First-principles data

Task: estimate the PET-OMAD-S (machine-learned potential) result for WC-type NbN (P-6m2) (-2% biaxial strain in the (11-20) plane).
Answer: lowest zone-centre optic mode frequency (negative when imaginary) 520.8 cm⁻¹

Experiment gives MgGeO3 (ilmenite, R-3) a density of 4.97 g/cm³.
Q: What does r2SCAN give for post-perovskite MgGeO₃?
A: The ρ is 5.29 g cm⁻³, the decomposition energy (negative if stable) is 140 meV atom⁻¹ and the E_coh is 5.03 eV atom⁻¹.

As measured, NiAl3 (ε, Pnma) has a formation enthalpy of -152 kJ/mol (298 K).
Q: What does PBE give for hexagonal NiAl₃ (P-6m2, hexagonal) (remark: doubtful: it includes the strain energy of another functional's geometry)?
A: The ΔEf is -0.2 eV atom⁻¹.

In the lab, Cs2HfI6 (Fm-3m) shows a volume of 43.46 Å³/atom (diffraction).
Task: estimate the PBEsol result for vacancy-ordered double perovskite Cs₂HfI₆.
Answer: V/N 43 A^3/atom

Q: What does r2SCAN give for cubic Sr₃SnN (Pm-3m, cubic)?
A: The magnetic moment is 0.1 Bohr magnetons per atom.

Q: What does HSE06 give for orthorhombic SnCl₂F₂ (Immm, orthorhombic)?
A: The calculated direct band gap is 3.40 eV.

Q: What does PBEsol give for tetragonal Fe₂CoNi(100) surface (I-4m2, tetragonal) (3.5 Å thick layer)?
A: The magnetic moment is 2.1 Bohr magnetons per atom.

Measurements on RbI (rocksalt, Fm-3m) find a band gap of 6.1 eV.
Task: estimate the HSE06 result for RbI (F-43m).
Answer: calculated bandgap energy 4.8 eV